Formula & Symmetry & Method & Result & measured \\
\hline
scandium monosulfide & P6$_{3}$/mmc, No. 194 & r2SCAN meta-GGA & total e–ph coupling constant 0.30; partial λ of the lowest three phonon branches relative to λ$_{tot}$ 19 %; superconducting transition temperature 0.00 K; superconducting critical temperature T$_{c}$ (anisotropic calculation) 0.00 K; electronic heat capacity coefficient renormalised by electron-phonon coupling 2.4 mJ/(K² mol of formula units); total density of states at E$_{F}$ (spin up + spin down) 0.39 per eV per atom & ScS (Fm-3m): superconducting temperature = 4.8 K (by specific heat, on a polycrystal), Sommerfeld coefficient = 5.16 mJ/(mol K²) (below 9 K, from the specific heat, on a polycrystal); ScS (rocksalt, Fm-3m): electron–phonon coupling constant = 0.61 (ceramic, by McMillan's formula, specific heat with McMillan formula) \\
La2Ni2Ge3 & Cmcm & r2SCAN meta-GGA & energy above the convex hull 114 meV/atom; cohesive energy 4.80 eV/atom; density of states at the Fermi level 0.42 per eV per atom; unenhanced Sommerfeld coefficient γ 7.00 mJ/(mol K²); density ρ 7.39 g/cm3 & - \\